{"compound": "CuSnIrS4", "space_group": "Imma", "method": "DFT (r2SCAN)", "electronic dielectric constant": 10.1, "phonon contribution to the static permittivity": 2.57, "index of refraction (n)": 3.18, "birefringence Δn": 0.174, "reflectivity below the band gap": 0.272, "electronic polarizability volume [Å³ per formula unit]": 23.6}
{"compound": "Sc2MgAg6", "space_group": "C2/m", "method": "DFT (r2SCAN)", "reflection dip wavelength λ_dip [nm]": 400, "dip reflectance [%]": 45}
{"compound": "SnO/PtO2 heterobilayer", "method": "r2SCAN+rVV10", "binding energy between the layers [meV/Å^2]": 15.4, "interlayer distance [angstrom]": 3.09}
{"compound": "PtS2", "space_group": "P63mc", "method": "r2SCAN+rVV10", "volume [A^3/atom]": 19.3, "expt.": "PtS2 (P-3m1): volume 18.26 Å³/atom (diffraction)"}
{"compound": "BaMg2InGa", "space_group": "I4mm", "system": "(101)-oriented surface, outermost layer Mg, subsurface Ga", "method": "DFT (r2SCAN)", "work function [eV]": 3.78}
{"compound": "Li2CeMoO4", "space_group": "I-4m2", "method": "r2SCAN+U", "per-atom electron population of the occupied Ce(5d) states": 1.3, "band center ε_5d − E_VBM of occupied Ce states [eV]": -6.11, "per-atom electron population of the occupied Ce(4f) states": 1.3, "band center ε_4f − E_VBM of occupied Ce states [eV]": -0.63, "per-atom electron population of the occupied Mo(4d) states": 4.1, "band center ε_4d − E_VBM of occupied Mo states [eV]": -4.91}
{"compound": "ScZr2Co", "space_group": "Pnma", "method": "DFT (PBEsol)", "E_form [eV/atom]": -0.21}
{"compound": "ZnCo2O4", "space_group": "Fd-3m", "method": "DFT (r2SCAN)", "computed band-gap energy [eV]": 1.64, "expt.": "ZnCo2O4 (Fd-3m): band gap 1.3 eV (film, x-ray photoemission and absorption with optical spectroscopy)"}
{"compound": "BaGe2As2", "space_group": "P42mc", "method": "DFT (r2SCAN)", "G [GPa]": 31, "elastic modulus (E) [GPa]": 78}
{"compound": "C3H4Cl2CuN2S", "space_group": "P21/c", "method": "r2SCAN+rVV10", "energy above the hull (EAH) [meV/atom]": 258, "cohesive energy [eV/atom]": 4.18, "mass per unit volume [g cm⁻³]": 2.40}
{"compound": "As4SeS3Br4", "space_group": "Cm", "method": "HSE06+D3", "average nearest-neighbor distance around S (CN = 3) [angstrom]": 2.487, "average nearest-neighbor distance around Se (CN = 3) [angstrom]": 2.575}
{"compound": "K2GaI3", "space_group": "Immm", "method": "r2SCAN+rVV10", "per-atom electron population of the occupied K(3p) states": 6.0, "band center ε_3p − E_VBM of occupied K states [eV]": -13.17, "per-atom electron population of the occupied Ga(4s) states": 2.0, "band center ε_4s − E_VBM of occupied Ga states [eV]": -3.34, "per-atom electron population of the occupied Ga(4p) states": 1.0, "per-atom electron population of the occupied I(5p) states": 5.5}
{"compound": "NbFeGe", "space_group": "P-62m", "method": "DFT (r2SCAN)", "principal component of the electric field gradient at the niobium site [×10²¹ V/m²]": 2.82, "asymmetry parameter η of the Nb EFG tensor": 0.48, "Nb quadrupolar coupling constant CQ (absolute value) [MHz]": 21.8, "highest zero-field quadrupole resonance frequency of the Nb nuclei [MHz]": 3.56, "principal component of the electric field gradient at the iron site [×10²¹ V/m²]": -1.01, "asymmetry parameter η of the Fe EFG tensor": 0.47}
{"compound": "BaIr2Si2", "space_group": "Fddd", "method": "DFT (r2SCAN)", "D(EF) [per eV per atom]": 0.52}
{"compound": "Al3Si", "space_group": "Pm-3m", "system": "spin-orbit: if heavy", "method": "isotropic Eliashberg theory in r2SCAN", "isotropic Eliashberg Tc (r2SCAN, SOC-corrected where applicable) [K]": 6.5}
{"compound": "CeCoGa", "space_group": "C2/m", "method": "DFT (r2SCAN)", "R at λ = 450 nm [%]": 47, "R at λ = 550 nm [%]": 51, "R at λ = 633 nm [%]": 50, "R at λ = 650 nm [%]": 50}
{"compound": "CaNiZn4", "space_group": "Pmma", "method": "DFT (r2SCAN)", "E_form [eV/atom]": -0.23}
{"compound": "monolayer SnS2 on Ti(0001)", "method": "r2SCAN+rVV10 with HSE06 band edges", "remark": "the sheet didn't stay whole; this method failed a lab check: a barrier's change between two contacts, against spectra", "Schottky barrier height for electrons [eV]": 1.103, "Schottky barrier height for holes [eV]": 1.361}
{"compound": "columbite MgNb2O6", "method": "DFT (r2SCAN)", "volume [A^3/atom]": 11.3, "expt.": "volume 11.31 Å³/atom (diffraction)"}
{"compound": "TaNi2B4", "space_group": "Immm", "system": "at 4.5 GPa", "method": "HSE03", "computed band-gap energy [eV]": 0.00}
{"compound": "Cu2ScGaO4", "space_group": "P-3m1", "method": "DFT (r2SCAN)", "ν of the strongest IR band [cm⁻¹]": 384, "intensity of the strongest IR band [km/mol]": 2699, "combined IR intensity of all vibrational modes [km/mol]": 5115, "highest LO frequency of the IR-active modes [cm⁻¹]": 762}
{"compound": "AgSbTe2", "space_group": "R-3m", "method": "r2SCAN+rVV10", "G [GPa]": 21, "elastic modulus (E) [GPa]": 56}
{"compound": "LaRu4Ge6", "space_group": "I-42m", "method": "DFT (r2SCAN)", "per-atom electron population of the occupied La(5d) states": 2.1, "occupied La 5d band center relative to the Fermi level [eV]": -2.78, "per-atom electron population of the occupied La(4f) states": 0.2, "occupied La 4f band center relative to the Fermi level [eV]": -1.48, "per-atom electron population of the occupied Ru(4d) states": 7.4, "occupied Ru 4d band center relative to the Fermi level [eV]": -2.35}
{"compound": "Si4BC4P", "space_group": "R3m", "method": "DFT (r2SCAN)", "bulk modulus B0 [GPa]": 211}
{"compound": "Ca3Sn2O7", "space_group": "Cmc21", "method": "DFT (r2SCAN)", "highest linear electro-optical (Pockels) coefficient [pm/V]": 0.93, "maximum electro-optic figure of merit n³r [pm/V]": 6.75, "maximum n³r/ε with ε along the applied field [pm/V]": 0.49}
{"compound": "Rb3Ag2SrF9", "space_group": "C2/m", "method": "DFT (r2SCAN)", "conduction-band effective mass [mₑ]": 4.40}
{"compound": "TaW7", "space_group": "Im-3m", "method": "DFT (r2SCAN)", "per-atom electron population of the occupied Ta(5d) states": 4.0, "occupied Ta 5d band center relative to the Fermi level [eV]": -2.80, "per-atom electron population of the occupied W(5d) states": 4.9, "occupied W 5d band center relative to the Fermi level [eV]": -2.97}
{"compound": "CoPd4Ni2Ag", "space_group": "P4mm", "system": "on the lattice of CoPd4Ni2Cu", "method": "hybrid DFT (HSE06)", "computed band-gap energy [eV]": 0.00}
{"compound": "cubic MgO (100) deposited on tetragonal MgGeP2 (101)", "method": "r2SCAN+rVV10", "separation work [J m⁻²]": 0.699, "shortest distance across the interface [angstrom]": 2.01, "interfacial dipole energy [eV]": -1.36}
{"compound": "KAuGa2Te4", "space_group": "I-4", "method": "DFT (r2SCAN)", "remark": "doubtful: the cell and its end members may not have kept one structure", "ΔH_mix relative to AuGaTe2 (I-42d) and KGaTe2 (I-42d) [meV/atom]": 111.9}
{"compound": "La4Bi2PS", "space_group": "Imma", "method": "r2SCAN+rVV10", "reflection dip wavelength λ_dip [nm]": 610, "dip reflectance [%]": 30}
{"compound": "Ra4Au3", "space_group": "C2/m", "method": "DFT (r2SCAN)", "absorption cross section per unit volume of a small sphere in water from 400 to 700 nm [μm²/μm³]": 57, "absorption cross section per unit volume of a small sphere in water from 700 to 1350 nm [μm²/μm³]": 7.2}